monoclinic GeSi₁₅C₁₆ in Pm, no. 6 by r2SCAN+rVV10 -> formation energy -0.28 eV per atom
tetragonal TaV₅Rh₂ intermetallic in P-4m2, no. 115 by rVV10 -> formation energy -0.26 eV per atom
monoclinic In₂PaI₄Cl₂ in C2/m, no. 12 by r2SCAN+rVV10 -> formation energy -1.15 eV per atom
monoclinic Ba₆SbB₃S₁₂ in P2₁/c, no. 14 by revPBE (remark: it relaxed far from the starting structure) -> formation energy -1.38 eV per atom
orthorhombic VCo₃Zn₂ intermetallic in Cmmm, no. 65 by r²SCAN -> formation energy -0.09 eV per atom
TiPH in P-6m2 by r²SCAN -> formation energy -0.89 eV per atom
tetragonal TiNbMoGe (titanium niobium molybdenum germanide) in P4mm, no. 99 by r2SCAN+rVV10 -> formation energy -0.36 eV per atom
triclinic CsFePO₅ in P-1, no. 2 by r2SCAN+U -> formation energy -2.09 eV per atom
tetragonal InSn₂Se₄ (indium tin selenide) in I-42d, no. 122 by r2SCAN+rVV10 -> formation energy -0.47 eV per atom
C10H11FINO2 in P-1 by r2SCAN+rVV10 -> formation energy -0.27 eV per atom
Sr2Eu2As2O in I4/mmm by r2SCAN+rVV10 -> formation energy -1.91 eV per atom
NiCuAuZn in F-43m by r²SCAN -> formation energy -0.07 eV per atom
K2NiF4 in I4/mmm by DFT-LDA (remark: not the ground state) -> formation energy -2.49 eV per atom
monoclinic SiSe₂ (silicon diselenide) in P2₁/c, no. 14 by r2SCAN+rVV10 -> formation energy -0.50 eV per atom; vs measured: SiSe2 (Ibam): formation enthalpy -180 kJ/mol (298 K, thermochemical tables)
tetragonal Li₂CaEuF₈ (lithium calcium europium fluoride) in I-4, no. 82 by r²SCAN -> formation energy -3.42 eV per atom
triclinic ZnNiFeGaO₅ in P-1, no. 2 by r2SCAN+U -> formation energy -1.66 eV per atom
Ni2SnS3 in P-3m1 by r²SCAN -> formation energy -0.43 eV per atom
orthorhombic V₃Mn₆Al₂Ga intermetallic in Immm, no. 71 by SevenNet-0 (machine-learned potential) -> formation energy -0.30 eV per atom
orthorhombic SrPdAl₂ intermetallic in Cmcm, no. 63 by r²SCAN -> formation energy -0.67 eV per atom
trigonal Cs₃Sb₂Br₉ (cesium antimony bromide) in P-3m1, no. 164 by rVV10 -> formation energy -1.22 eV per atom
monoclinic CoP₂ (cobalt diphosphide) in P2₁/c, no. 14 by r²SCAN -> formation energy -0.52 eV per atom
rhombohedral VNb₂Mo₄ intermetallic in R3m, no. 160 by r²SCAN -> formation energy 0.31 eV per atom
rhombohedral Y₆B (yttrium boride) in R-3m, no. 166 by r²SCAN -> formation energy 0.02 eV per atom
orthorhombic Pt₂NiGe (platinum nickel germanide) in Fmmm, no. 69 by r²SCAN -> formation energy -0.32 eV per atom